Br1 Cl1 H4 Mn1 O2 (Cm, No. 8), +1% uniaxial strain along [010] by PBE => largest local spin magnetic moment μ_spin 4.120 μ_B
Cu1 H2 O4 Si1 (Pm, No. 6) by PBE => largest local spin magnetic moment μ_spin 0.742 μ_B
2H-barium manganese trioxide (P6₃/mmc, No. 194) by PBE => largest local spin magnetic moment μ_spin 2.451 μ_B [experimental value: ordered moment 1.31 μB (for Mn, 1.7 K, neutron powder diffraction)]
vanadium(III) oxide chloride (VOCl) (Pmmn, No. 59), ultrathin sheet, 2 layers by HSE06 => largest local spin magnetic moment μ_spin 1.876 μ_B